Computed values

Task: estimate the DFT-r2SCAN result for Sc₄InN₅ [R3̄m].
Answer: density ρ 5.21 g/cm3, energy above the convex hull of competing phases 42 meV atom⁻¹ and atomization energy per atom 5.97 eV per atom

Q: What does DFT-r2SCAN give for TiTa₅Sn₂ [P4̄m2]?
A: The density ρ is 13.4 g/cm3.

Q: What does DFT-r2SCAN give for Li₄Ag₃ [Immm]?
A: The density ρ is 5.23 g/cm3, the energy above the convex hull of competing phases is 11 meV atom⁻¹, the atomization energy per atom is 2.28 eV per atom and the DOS at the Fermi level is 0.31 per eV per atom.

Task: estimate the r2SCAN+rVV10 result for laitakarite (Bi₄Se₃).
Answer: density ρ 8.28 g/cm3, energy above the convex hull of competing phases 5 meV atom⁻¹, atomization energy per atom 2.90 eV per atom and DOS at the Fermi level 0.05 per eV per atom

Task: estimate the r2SCAN+rVV10 result for amorphous In55Zn35Al10 oxide (remark: a learned potential made the glass).
Answer: density ρ 6.13 g/cm3

Q: What does DFT-r2SCAN give for rock-salt ytterbium arsenide?
A: The density ρ is 8.54 g/cm3, the energy above the convex hull of competing phases is -53 meV atom⁻¹, the atomization energy per atom is 3.85 eV per atom and the DOS at the Fermi level is 2.26 per eV per atom.
In the lab, it shows a density of 8520 kg/m³ (NaCl structure, single crystal, X-ray lattice constants).

Task: estimate the DFT-r2SCAN result for In₂Al₂AsSb₃ [Fmm2].
Answer: density ρ 4.941 g/cm3, nearest-neighbor distance averaged over all atoms 2.611 Å, unit cell dimension a 8.803 Å, b-axis lattice constant 8.847 Å, lattice constant c 12.49 Å and average distance from the In site to its 4 nearest neighbors 2.772 Å

Task: estimate the DFT-r2SCAN result for La4IrO7 [C2/m].
Answer: density ρ 7.66 g/cm3, energy above the convex hull of competing phases 60 meV atom⁻¹, atomization energy per atom 6.71 eV per atom and DOS at the Fermi level 0.17 per eV per atom

Q: What does r2SCAN+rVV10 give for amorphous B42Si40Al18 oxynitride with 48% N (remark: a learned potential made the glass)?
A: The density ρ is 2.532 g/cm3, the Young's modulus of elasticity is 133.362 GPa, the average cation CN is 3.590, the mean bond length is 1.623 Å and the energy of formation ΔE_f is -1.894 eV per atom.

Task: estimate the DFT-HSE06 result for wurtzite-stannite Cu₂CdSiS₄.
Answer: density ρ 4.22 g/cm3 and energy above the convex hull of competing phases -31 meV atom⁻¹
Experiment gives Cu2CdSiS4 (Pmn21) a density of 4.27 g/cm³ (orthorhombic, X-ray density).

Task: estimate the DFT-r2SCAN result for Y₃₂Si₄₅ [Cmm2] (non-spin-polarized).
Answer: density ρ 4.35 g/cm3, atomization energy per atom 5.21 eV per atom and DOS at the Fermi level 0.338 per eV per atom

Q: What does DFT-r2SCAN give for ScSiO₃ [Fd3̄m]?
A: The density ρ is 4.12 g/cm3, the energy above the convex hull of competing phases is 302 meV atom⁻¹, the atomization energy per atom is 6.46 eV per atom and the DOS at the Fermi level is 0.05 per eV per atom.

Task: estimate the r2SCAN+rVV10 result for InWO [P-1].
Answer: density ρ 9.94 g/cm3, energy above the convex hull of competing phases 78 meV atom⁻¹, atomization energy per atom 5.63 eV per atom and DOS at the Fermi level 0.30 per eV per atom

Q: What does r2SCAN+U give for InMoO₃ [P1̄]?
A: The density ρ is 6.40 g/cm3 and the energy above the convex hull of competing phases is 176 meV atom⁻¹.

Q: What does DFT-r2SCAN give for Ti₃RuPd₄ [P4/mmm]?
A: The density ρ is 9.26 g/cm3, the energy above the convex hull of competing phases is 26 meV atom⁻¹, the atomization energy per atom is 5.26 eV per atom and the DOS at the Fermi level is 0.47 per eV per atom.

Q: What does DFT-PBEsol give for Y₂Fe₄SiGe₃ [Amm2]?
A: The density ρ is 7.064 g/cm3, the nearest-neighbor distance averaged over all atoms is 2.418 Å, the unit cell dimension a is 5.578 Å, the b-axis lattice constant is 5.576 Å, the mean separation ⟨d⟩ between germanium and its 5 closest neighbors is 2.361 Å and the mean separation ⟨d⟩ between silicon and its 5 closest neighbors is 2.296 Å.

Task: estimate the DFT-r2SCAN result for La₂PdZn₄Ga₃ [P4̄m2].
Answer: density ρ 7.29 g/cm3

Q: What does r2SCAN+U give for Ba4Mn4MoO3(PO4)(P2O7)3 [P1]?
A: The density ρ is 4.28 g/cm3.

Q: What does DFT-r2SCAN give for V₃Pt [Pm3̄m]?
A: The density ρ is 10.44 g/cm3, the nearest-neighbor distance averaged over all atoms is 2.695 Å, the unit cell dimension a is 3.811 Å and the average distance from the Pt site to its 12 nearest neighbors is 2.695 Å.
Experiment gives it a = 3.918 Å (diffraction).

Task: estimate the r2SCAN+rVV10 result for Hf2ZrN2 [R-3m].
Answer: density ρ 11.32 g/cm3, energy above the convex hull of competing phases -2 meV atom⁻¹, atomization energy per atom 7.47 eV per atom and DOS at the Fermi level 0.27 per eV per atom

Q: What does r2SCAN+rVV10 give for a-Al₂₀.₄Si₁₈.₈O₄₆.₂N₁₄.₆ (remark: a learned potential made the glass)?
A: The density ρ is 2.847 g/cm3, the Young's modulus of elasticity is 138.924 GPa, the average cation CN is 4.184, the mean bond length is 1.750 Å and the energy of formation ΔE_f is -2.569 eV per atom.

Q: What does r2SCAN+rVV10 give for Cu3SnO4 [Pnnm]?
A: The density ρ is 6.28 g/cm3, the energy above the convex hull of competing phases is 66 meV atom⁻¹ and the atomization energy per atom is 4.48 eV per atom.

Task: estimate the r2SCAN+rVV10 result for BiScSnO6 [P42nm].
Answer: density ρ 6.90 g/cm3, energy above the convex hull of competing phases 24 meV atom⁻¹ and atomization energy per atom 5.15 eV per atom

Q: What does r2SCAN+rVV10 give for MgHg₃O₄ [C2]?
A: The density ρ is 9.86 g/cm3, the energy above the convex hull of competing phases is 21 meV atom⁻¹ and the atomization energy per atom is 3.00 eV per atom.

Q: What does DFT-r2SCAN give for In₂B₂As₃Bi [Fmm2]?
A: The density ρ is 6.370 g/cm3, the nearest-neighbor distance averaged over all atoms is 2.282 Å, the unit cell dimension a is 6.811 Å, the b-axis lattice constant is 8.012 Å, the lattice constant c is 13.09 Å and the average distance from the Bi site to its 2 nearest neighbors is 2.636 Å.

Task: estimate the DFT-r2SCAN result for Ba₅SrB₂P₂O₆ [P6̄m2].
Answer: density ρ 4.562 g/cm3, nearest-neighbor distance averaged over all atoms 2.123 Å, unit cell dimension a 5.468 Å, lattice constant c 13.41 Å, mean separation ⟨d⟩ between strontium and its 3 closest neighbors 2.741 Å and mean separation ⟨d⟩ between barium and its 3 closest neighbors 2.715 Å

Q: What does DFT-r2SCAN give for Nb₂MnB₂ [P4/mbm]?
A: The density ρ is 7.57 g/cm3.

Task: estimate the r2SCAN+rVV10 result for a-Al₂₁.₉Hf₁₁.₃La₄.₅O₆₂.₃ (remark: a learned potential made the glass).
Answer: density ρ 5.831 g/cm3, Young's modulus of elasticity 140.341 GPa, average cation CN 5.457, mean bond length 2.038 Å and energy of formation ΔE_f -3.458 eV per atom

Q: What does DFT-r2SCAN give for L12-ordered CuAu₃?
A: The density ρ is 16.85 g/cm3, the energy above the convex hull of competing phases is 13 meV atom⁻¹, the atomization energy per atom is 3.56 eV per atom and the DOS at the Fermi level is 0.27 per eV per atom.

Task: estimate the a learned potential result for amorphous Al40Y37Si23 oxide.
Answer: density ρ 3.732 g/cm3, atomic number density 77.347 atoms/nm³ and average cation coordination 5.120

Task: estimate the DFT-HSE06 result for CaGaH₅ [F4̄3m].
Answer: density ρ 2.778 g/cm3, nearest-neighbor distance averaged over all atoms 1.902 Å, unit cell dimension a 6.500 Å and average distance from the Ca site to its 16 nearest neighbors 2.706 Å

Q: What does DFT-r2SCAN give for silver arsenate [P4̄3n] (+3% (001) biaxial strain)?
A: The density ρ is 6.511 g/cm3, the nearest-neighbor distance averaged over all atoms is 1.953 Å, the shortest center-to-vertex distance in the Ag coordination polyhedron is 2.339 Å, the d_max from Ag to its first coordination shell is 2.432 Å and the out-of-plane strain normal to (001) is -3.897 %.
Experimentally, unstrained Ag3AsO4 (P-43n) has a density of 6.657 g/cm³ (298 K).